Computed values

Compound  Symmetry  Case  Theory  Remark  Result  observed
CaAg₂Ge₂  I4/mmm  -  DFT-r2SCAN  -  superconducting critical temperature Tc at μ* = 0.10 0.00 K; superconducting critical temperature Tc at μ* = 0.16 0.00 K  -
ZrCuSn  P-6m2  As substituting for Sn, 1 in 12  DFT-PBEsol  -  substitution energy -0.34 eV  -
CaMgAg₂Ga₂  P-3m1  -  DFT-r2SCAN  -  ε1 at 633 nm -8.5; imaginary part of the dielectric function at 633 nm 12  -
CsYHgSe₃  Cmcm  -  DFT (LDA)  -  length of lattice vector a 4.158 angstrom; b 15.481 angstrom; unit-cell parameter c 10.794 angstrom  a = 4.223, b = 15.839, c = 10.997 Å (153 K, diffraction, on the paper's own axes)
Ni₅RhGa₂  Pbam  -  DFT-r2SCAN  -  minimum nickel–gallium bond distance d_min 2.47 angstrom; nearest-neighbour Ni–Ni distance 2.49 angstrom; minimum rhodium–gallium bond distance d_min 2.53 angstrom  -
Ca₂Ag₂Zn₃  C2/m  -  DFT-r2SCAN  -  Drude plasma energy ħΩ_p 5.20 eV; rms electron group velocity at EF 6.80 ×10⁵ m/s; ρ0λ product 13.4 ×10⁻¹⁶ Ω m²; lowest Drude plasma frequency 4.15 eV; Drude plasma energy (maximum over directions) 6.01 eV; electrical resistivity times electron mean free path (ρ·λ) for transport along the best axis 10.6 ×10⁻¹⁶ Ω m²  -
Sr₅MgAg₂  I4/mcm  -  DFT-r2SCAN  -  fraction of daylight transmitted by a 10-nm-thick film 56 %; hyperbolic bandwidth 0.00 eV; mean imaginary part of the interband dielectric function from 800 to 2500 nm 34  -
niningerite (MgS)  -  -  rVV10  -  modulus of elasticity in shear (isotropic) 51.8 GPa; effective isotropic Young modulus Y 126 GPa; isotropic Poisson ratio ν 0.218; C11 137 GPa; C12 43.2 GPa; C13 43.2 GPa  -
orthorhombic TiNiSi  Pnma  (100) surface plane, terminated by Ni over Si and, on the other side, terminated by Ti over Ti  DFT-r2SCAN  -  surface energy averaged over both terminations 2.75 J/m²; half the trace of the mean surface stress tensor (tensile positive) 1.6 N/m  -
MgHfPtZn  F-43m  -  WC  -  V/N 16.6 Å3/atom  -
Na7O2Br3  I4/mmm  -  DFT-r2SCAN  -  energy above the hull (EAH) 1 meV/atom; cohesion energy 3.03 eV atom⁻¹; density 2.96 g/cm^3  -
Mg₂ScNbO₆  R3  (11-20) surface plane, terminated by O over 2 O, from the bulk band edges  DFT-r2SCAN  -  conduction band minimum below the vacuum level 3.07 eV  -
MgNbO₃F  C2/m  -  r2SCAN with spin–orbit coupling  -  spin-orbit-induced spin splitting in the valence band 0.00 meV; valence-band linear Rashba/Dresselhaus spin-splitting coefficient 0.00 eV Å; energy separation of the spin-split conduction bands 0.00 meV; conduction-band spin-splitting constant α 0.00 eV Å  -
CrPt₆Ga  P4/mmm  -  DFT-r2SCAN  -  electric field gradient Vzz at Ga -0.21 ×10²¹ V/m²; Ga-site field-gradient asymmetry parameter 0.00  -
CaCdBe(SO₄)F₄  Pmma  -  a hybrid's calculation of manganese's light (HSE06 ΔSCF on r2SCAN+U's structure, scaled to measurement)  -  photon energy of Mn(II) emission 2.12 eV  -
HfRhIrCu  Pmmm  -  DFT-r2SCAN  -  B0 226 GPa  -
NiPS3  R-3  -  r2SCAN+rVV10  -  K/μ 1.63; longitudinal speed of sound 4.65 km/s; transverse wave speed cT 2.70 km/s; average elastic wave velocity vm 3.00 km/s; θD 337 K; κL,min 0.80 W/mK  NiPS3 (layered van der Waals honeycomb, C2/m): Debye temperature 210 K (single crystal, calorimetric, specific heat)
Rb3K3SrI8  R-3m  -  r2SCAN+rVV10  without LO-TO splitting  maximum zone-center phonon frequency (no LO-TO splitting) 132 cm^-1  -
GdHg  Pm-3m  (110) surface plane  DFT-r2SCAN  on (110), next to Gd  r2SCAN CO₂* dissociation barrier 1.38 eV; EFS(CO₂ dissociation, adjacent fragments, r²SCAN) -2.65 eV  -
Bi₃In₅S₁₂  C2/m  neutral vacancy on the Bi sublattice (V_Bi), Bi-rich chemical potentials, position 4i, (x, y, z) = (0.45, 0, 0.29)  DFT-r2SCAN  -  ΔEf without atomic relaxation 4.67 eV; change in total magnetic moment 1 μB  -
ordered CdTe₀.₂Se₀.₈  P3m1  -  r2SCAN+rVV10  -  calculated minimum direct band gap 0.43 eV; calculated Eg (with SOC) 0.18 eV  CdTe0.2Se0.8 (alloy, P63mc): band gap 1.56 eV (film, optical absorption), band gap 1.56 eV (film, optical absorption)
C₁₃H₁₄Br₂Ti  C2/c  -  r2SCAN+rVV10  -  stiffness coefficient c46 -1.3 GPa  -
NaCl-type CaSe  -  -  RPBE  -  C33 91.3 GPa; C44 26.3 GPa; C66 26.3 GPa  -
LiAsBr4  C2/c  -  r2SCAN+rVV10  -  energy above the hull (EAH) 36 meV/atom; cohesion energy 2.63 eV atom⁻¹; density 4.12 g/cm^3  -
ZrV₂O₅  Pnma  -  r2SCAN+U  -  formation energy -2.99 eV atom⁻¹  -
Pb₄CdTe₅  Immm  -  DFT-HSE06  -  density 7.886 g/cm^3; average nearest-neighbor distance ⟨dNN⟩ 3.157 angstrom; length of lattice vector a 4.537 angstrom; b 6.473 angstrom; unit-cell parameter c 22.64 angstrom; mean distance d_avg of the 6 nearest atoms from the Te site 3.217 angstrom  -
wurtzite GeC  P6₃mc  -2.25% (0001) biaxial strain, out-of-plane dimension fixed  GW (G0W0 from PBE)  -  calculated Eg 2.94 eV  -
TiRhAl₂  P-6m2  -  PET-OMAD-S (machine-learned potential)  -  C44 97.80 GPa; isotropic Poisson ratio (VRH) 0.248; longitudinal sound speed in the polycrystalline material 6.267 km/s; polycrystalline transverse sound velocity 3.628 km/s; Debye temperature ΘD from the average sound velocity 487.1 K  -
AmSiF₇  P2₁  -  DFT-r2SCAN  -  energy offset ΔE to the next same-spin valence band 0.00 eV  -
CdBeSe₂  I-42d  -  r2SCAN+rVV10  -  density 5.30 g/cm^3; energy relative to competing phases 23 meV/atom; cohesion energy 3.47 eV atom⁻¹  -
NiIrO₄  I4₁md  -  r2SCAN+U  -  abs. cross section per particle volume (small sphere in water, 400–700 nm) 33 μm²/μm³; abs. cross section per particle volume (small sphere in water, 700–1350 nm) 10 μm²/μm³  -
ordered Hf₀.₈₇₅Ti₀.₁₂₅O₂  P1  native Ti interstitial (Tiᵢ), growth conditions giving the lowest defect formation energy  r2SCAN with HSE06 band edges  further charges may be stable  E_f(q = +4, EF = E_VBM) -9.81 eV; E_f(q = +3, EF = E_VBM) -6.99 eV; E_f(q = +2, EF = E_VBM) -3.49 eV  -